Calculated properties

Formula  Symmetry  Case  Method  Result  experiment
L12 YPt3  -  compare: elements  PBE  equilibrium volume V0 (GGA-PBE) 17.52 Å³ per atom; energy of formation calculated with the PBE functional -0.988 eV/atom  volume 16.84 Å³/atom (diffraction), formation enthalpy -348 kJ/mol (by direct synthesis calorimetry)
Hf9Se  No. 187  compare: mixture  PBE  equilibrium volume V0 (GGA-PBE) 22.14 Å³ per atom; energy of formation calculated with the PBE functional -0.203 eV/atom  -
TlHgF3  No. 221  compare: mixture  PBE  equilibrium volume V0 (GGA-PBE) 19.58 Å³ per atom; energy of formation calculated with the PBE functional -1.535 eV/atom  -
BaPd4Ge4  No. 97  compare: mixture  PBE  equilibrium volume V0 (GGA-PBE) 20.59 Å³ per atom; energy of formation calculated with the PBE functional -0.549 eV/atom  -
BaBeSi  No. 194  compare: mixture  PBE  equilibrium volume V0 (GGA-PBE) 24.15 Å³ per atom; energy of formation calculated with the PBE functional -0.165 eV/atom  -
ZnPdF6  No. 148  compare: mixture  PBE  equilibrium volume V0 (GGA-PBE) 13.09 Å³ per atom; energy of formation calculated with the PBE functional -1.668 eV/atom  volume 12.10 Å³/atom (diffraction)
NaNbSe2  No. 194  compare: elements  PBE  equilibrium volume V0 (GGA-PBE) 20.75 Å³ per atom; energy of formation calculated with the PBE functional -1.021 eV/atom  volume 20.10 Å³/atom (diffraction)
Gd(OH)3  No. 4  compare: structure  PBE  equilibrium volume V0 (GGA-PBE) 9.74 Å³ per atom; energy of formation calculated with the PBE functional -1.883 eV/atom; max. atomic moment μ_max (PBE) 6.84 μB  Gd(OH)3 (P63/m): volume 9.00 Å³/atom (diffraction)
rock-salt ThC  No. 225  compare: elements  PBE  equilibrium volume V0 (GGA-PBE) 19.12 Å³ per atom; energy of formation calculated with the PBE functional -0.276 eV/atom  formation enthalpy -125.5 kJ/mol (cubic, 298 K)
Ca2PtAu  No. 225  compare: structure  PBE  equilibrium volume V0 (GGA-PBE) 22.76 Å³ per atom; energy of formation calculated with the PBE functional -0.838 eV/atom  -
BaAgH  Cmcm  compare: mixture  PBE  equilibrium volume V0 (GGA-PBE) 25.13 Å³ per atom; energy of formation calculated with the PBE functional -0.341 eV/atom  -